## wurtzite ZnTe in P63mc, +1.2% biaxial strain in the (0001) plane
r2SCAN0 results
calculated electronic band gap: 3.20 eV
experimental value: ZnTe (P63mc): band gap 2.3 eV (nanostructure, micro-photoluminescence of single nanowires at room temperature)

## Cu1 S3 V1 in Pnma, orthorhombic
r2SCAN results
splitting of the top two valence bands: 0.00 eV

## I1 S1 W1 in F-43m, cubic
r2SCAN results
heat of formation: -0.51 eV atom⁻¹

## CdxMg1−xSe (x = 0.75)/gallium antimonide heterojunction, pseudomorphic on GaSb(110)
HSE06+SOC results
remark: this method failed a lab check: barrier for electrons
conduction band lineup (GaSb measured from Cd0.75Mg0.25Se): 0.459 eV

## Nd2Zn6Ge3 in P-62m
r2SCAN results
imaginary part of the interband dielectric function at 3 eV: 22
imaginary part of the interband dielectric function at 5 eV: 8.2

## Ge1 O4 V1 in I41md, tetragonal
r2SCAN+U shifted to the HSE06 gap results
RI (long-wavelength limit): 2.32
clamped-ion dielectric permittivity ε(∞): 5.37
real part of the complex refractive index at 589 nm: 2.43
long-wavelength birefringence: 0.059
birefringence (λ = 589 nm): 0.056
Abbe number: 14

## Co2 Ge1 Si1 Zr1 in Cmme, orthorhombic, 2 + 2 superlattice
r2SCAN results
crystal density: 7.440 g cm⁻³
mean nearest-neighbour distance: 2.370 Å
unit cell dimension a: 5.312 Å
cell parameter along the b axis: 9.775 Å
lattice parameter c: 10.65 Å
average distance from Si to its 5 nearest neighbors: 2.267 Å

## rhombohedral lanthanum aluminate (10-14) on aluminum phosphide (110)
r2SCAN+rVV10 results
interfacial work of separation: 2.08 J m-2
closest atomic contact across the interface: 1.79 Å
interfacial dipole: -2.10 eV

## Ca1 Cu6 La4 S10 in P-1, triclinic
r2SCAN+SOC results
undoped electrical conductivity over relaxation time at 900 K: 0.00013 ×10¹⁸ per Ω m s

## SrTeO4 in Pbcn
r2SCAN results
ωLO,max: 792 cm⁻¹

## magnesium antimonide (10-11)/titanium dioxide (101) [P42/mnm] junction
r2SCAN+rVV10 with HSE06 band edges results
valence band lineup (Mg3Sb2 measured from TiO2): 3.18 eV
conduction band lineup (Mg3Sb2 measured from TiO2): 0.326 eV

## Ba1 Ca1 O2 in Pnma, orthorhombic
r2SCAN results
ν of the strongest IR band: 350 cm⁻¹
maximum IR mode intensity: 463 km/mol
total infrared absorption intensity: 2650 km/mol
ωLO,max: 506 cm⁻¹

## Au1 Bi2 Te1 in R-3m, rhombohedral, neutral Au_Bi, 28-atom cell, from the pure elements
PBEsol results
remark: doubtful: it relaxed to a cell whose proportions differ from the given one's by over 8%
formation enthalpy: 0.35 eV

## Cu1 In5 in I4/mcm, tetragonal
PBEsol results
bulk modulus: 54 GPa

## Ti6Co2Pt in Immm
r2SCAN results
electronic density of states at the Fermi level N(EF): 0.88 per eV per atom

## As3 La2 Mg1 Ni4 in P-4m2, tetragonal
r2SCAN results
absorption cross section per unit volume of a small sphere in water from 400 to 700 nm: 18 μm²/μm³
absorption cross section per unit volume of a small sphere in water from 700 to 1350 nm: 7.8 μm²/μm³

## C3 N1 O2 Ti6 in C2/m, monoclinic
r2SCAN results
average Bader charge of Ti: 1.78 e
average Bader charge of C: -1.98 e
average Bader charge of O: -1.45 e
average Bader charge of N: -1.82 e

## Be1 Cl6 Na4 in Cc, monoclinic
r2SCAN+rVV10 shifted to the HSE06 gap results
RI (long-wavelength limit): 1.55
clamped-ion dielectric permittivity ε(∞): 2.42
real part of the complex refractive index at 589 nm: 1.57
long-wavelength birefringence: 0.002
birefringence (λ = 589 nm): 0.002
Abbe number: 50

## Ca1 In2 O6 Zr1 in R3, rhombohedral
r2SCAN results
dimensionless Fröhlich coupling strength for electrons: 1.48
electron-polaron binding energy Eb: 110 meV
polaronic electron mass: 0.53 m_0
⟨ħω_LO⟩: 73 meV

## inverse Heusler Fe2CoGa
r2SCAN+SOC results
μ₀M_spin: 1.58 T
experimental value: Fe2CoGa (L2_1, Fm-3m): saturation moment per atom 1.27 μB

## ZrV4W in F-43m
HSE06 results
wavenumber of the lowest-lying optical phonon at the Brillouin zone centre (negative if imaginary): 155.7 cm⁻¹

## Re1 Si1 Zr1 in P-62m, hexagonal
r2SCAN results
heat of formation: -0.83 eV atom⁻¹

## Au7 Ga5 in P-1, triclinic
r2SCAN results
N(EF) including spin-orbit coupling: 0.28 per eV per atom

## cesium silver bismuth chloride double perovskite
AM05 results
shear modulus of a randomly oriented polycrystal: 8.18 GPa
isotropic Young's modulus: 22.1 GPa
isotropic transverse contraction ratio: 0.353
elastic constant C11: 36.4 GPa
elastic constant C12: 19.4 GPa
elastic constant C13: 19.4 GPa
experimental value: C11 42.8 GPa (single crystal, 293 K, Brillouin light scattering), C12 21.2 GPa (single crystal, 293 K, Brillouin light scattering)